crystal, space group, case, method, remark, result, experiment
RbGd3F10, P63mc, -, DFT (r2SCAN), without LO-TO splitting, highest phonon wavenumber at q = 0 (without LO–TO splitting) 524 1/cm, -
sodium hydride, P6_3/mmc, -, DFT (r2SCAN), -, K0 24 GPa, "NaH (Fm-3m): bulk modulus = 19.4 GPa (powder, high-pressure X-ray diffraction)"
Na3SbSe3, P2_13, -, r2SCAN+rVV10, -, shear modulus G 13.1 GPa; Young's modulus 33.2 GPa; Poisson's coefficient ν 0.27; density ρ 4.00 g cm⁻³; bulk modulus 23.6 GPa; universal elastic anisotropy (AU) 0.00, -
Pd2Eu, Fd-3m, Eu-151 Moessbauer spectrometry, DFT (r2SCAN), -, chemical isomer shift of europium with respect to EuF3 -6.4 mm/s; quadrupolar coupling constant at the Eu nucleus 0.00 mm/s, -
BiMg2KRbSb, Amm2, -, DFT-PBEsol, -, conduction-band effective mass 0.10 m₀, -
BaZnAlF7, P21/c, -, DFT (r2SCAN), -, average QTAIM charge of Ba 1.76 e; average QTAIM charge of Zn 1.54 e; average QTAIM charge of Al 2.64 e; average QTAIM charge of F -0.85 e, -
calcium metavanadate, C2/m, -, DFT (r2SCAN), -, formation energy from the elements -2.8 eV/atom, "formation enthalpy = -2329 kJ/mol (298 K, Kubaschewski's thermochemical tables)"
CuInHfS4, Imma, "Hf on In's site, in the growth that favours it most", r2SCAN with HSE06 band edges, further charges may be stable, formation energy for EF in the middle of the band gap -0.63 eV, -
ordered Ga0.75Al0.25N, Cm, native nitrogen interstitial, hybrid DFT (HSE06), -, (+/2+) thermodynamic transition level above the valence band edge 0.21 eV; (+/2+) thermodynamic transition level below the conduction band edge 3.52 eV; (0/+) thermodynamic transition level above the valence band edge 2.05 eV; (0/+) thermodynamic transition level below the conduction band edge 1.68 eV; (-/0) thermodynamic transition level above the valence band edge 2.69 eV; (-/0) thermodynamic transition level below the conduction band edge 1.04 eV, -
Re3V2Ti, P4/mmm, -, DFT (r2SCAN), -, CIELAB lightness L* 78; CIE 1976 a* coordinate 0.00; CIELAB b* 1; colour coordinate C* (CIELAB) 1, -
In3AlS4Se2, Cm, -, DFT-PBEsol, -, polycrystalline longitudinal sound velocity 3.080 km s⁻¹; aggregate shear-wave velocity VS 1.776 km s⁻¹; Debye temperature derived from elastic moduli 191.8 K, -
LaRbS2, R-3m, -, PBEsol+D3, -, harmonic average of the effective mass of holes over crystal directions 0.724 m₀; VRH shear modulus G 23.33 GPa; Hill Young's modulus EH 58.65 GPa; c11 78.08 GPa; c12 24.05 GPa, -
GaPtCa, P6_3/mmc, -, DFT (r2SCAN), -, density of states at the Fermi energy including spin-orbit interaction 0.59 per eV per atom, -
monoclinic gallium sesquioxide, -, gallium vacancy next to a substitutional nitrogen impurity at the oxygen site, hybrid DFT (HSE06), N_O–v_Ga(+1) can rearrange into a lower defect; N_O–v_Ga can rearrange into a lower defect, (+/3+) thermodynamic transition level above the valence band edge 2.13 eV; (+/3+) thermodynamic transition level below the conduction band edge 2.06 eV; (3-/+) thermodynamic transition level above the valence band edge 3.00 eV; (3-/+) thermodynamic transition level below the conduction band edge 1.19 eV, -
Bi2CdZrO6, R3, -, r2SCAN shifted to the HSE06 gap, -, refractive index perpendicular to the c axis at 589 nm 2.38; refractive index along the c axis at 589 nm 2.30, -
AgPd3La2Sb4, P-4m2, -, DFT (r2SCAN), -, partial DOS of La 5d states at EF per eV and La atom 0.40; partial DOS of La 4f states at EF per eV and La atom 0.13; partial DOS of Pd 4d states at EF per eV and Pd atom 0.25; partial DOS of Ag 4d states at EF per eV and Ag atom 0.059; partial DOS of Sb 5s states at EF per eV and Sb atom 0.036; partial DOS of Sb 5p states at EF per eV and Sb atom 0.34, -
ZnAlAsS, R3m, +3% biaxial strain in the (10-10) plane, DFT (r2SCAN), -, V/N 22 Å3/atom, -
CuBa2O4, I4/mmm, "substitutional gold impurity at the copper site, 1/5 substitution", vdW-DF3-opt2, doubtful: it includes the strain energy of another functional's geometry, substitutional energy 0.6 eV, -
In2BaP2, P2_1/m, -, hybrid DFT (HSE06), -, calculated band gap 0.9 eV, -
wurtzite beryllium monoxide, P6_3mc, at T = 600 K, DFT (r2SCAN), -, median mean free path of heat-carrying phonons 31 nm; v_median of heat-carrying phonons 6.5 km s⁻¹; median lifetime of heat-carrying phonons 4.7 ps, -
Ga3In2P4As, Imm2, "(100) surface, thickness t = 6.0 Å", hybrid DFT (HSE06), -, calculated direct band gap 1.415 eV, -
Li2PdO6H6, P-3, -, r2SCAN+rVV10, -, average QTAIM charge of Li 0.91 e; average QTAIM charge of Pd 1.53 e; average QTAIM charge of O -1.15 e; average QTAIM charge of H 0.60 e, -
PdSc6C4, Cmcm, -, DFT (r2SCAN), -, ωp 2.28 eV; rms Fermi velocity ⟨v_F²⟩^(1/2) 4.67 ×10⁵ m/s; figure of merit ρ0λ 47.5 ×10⁻¹⁶ Ω m²; smallest intraband plasma frequency 0.15 eV; maximum plasma energy ħω_p 3.93 eV; ρ0λ along the best axis 16.0 ×10⁻¹⁶ Ω m², -
Al3Hf2Ge2, C2/m, -, DFT (r2SCAN), -, ωp 3.56 eV; rms Fermi velocity ⟨v_F²⟩^(1/2) 4.59 ×10⁵ m/s; figure of merit ρ0λ 20.3 ×10⁻¹⁶ Ω m²; smallest intraband plasma frequency 2.83 eV; maximum plasma energy ħω_p 4.66 eV; ρ0λ along the best axis 12.7 ×10⁻¹⁶ Ω m², -
Sn2Pd2Sc, Pmmn, (012) surface, DFT (r2SCAN), -, work function Φ 4.1 eV, -
lithium scandium oxide, I4_1/amd, positive charge carriers (holes), r2SCAN + SOC, -, thermoelectric power (TEP) at 900 K with doping of 1e+18 per cubic centimetre 873 μV/K; thermoelectric power (TEP) at 900 K with doping of 1e+19 per cubic centimetre 675 μV/K; thermoelectric power (TEP) at 900 K with doping of 1e+20 per cubic centimetre 476 μV/K; thermoelectric power (TEP) at 900 K with doping of 1e+21 per cubic centimetre 281 μV/K, -
NbCu2NaS4, Ama2, -, DFT (r2SCAN), -, calculated lowest direct bandgap 1.94 eV, -
YbKAsS4, P2_1/m, -, r2SCAN+rVV10, -, distance to the convex hull 53 meV atom⁻¹; cohesive energy per atom 3.80 eV/atom; density ρ 3.94 g cm⁻³; formation enthalpy with spin-orbit coupling -1.155 eV/atom, -
Mo2RuB2, Pnnm, -, DFT (r2SCAN), -, K0 319 GPa, -
LaRbSe2, R-3m, -, r2SCAN+rVV10, -, one-dimensional rms displacement of Rb atoms at 298 K 0.134 angstrom; one-dimensional rms displacement of La atoms at 298 K 0.097 angstrom; one-dimensional rms displacement of Se atoms at 298 K 0.105 angstrom, -
Sn2Rh, Cmce, "(110) surface, Sn termination above Rh", DFT (r2SCAN), -, surface energy 1.1 J m-2, -
L21 Co2MnTi, -, -, DFT (r2SCAN), -, formation energy from the elements -0.4 eV/atom, -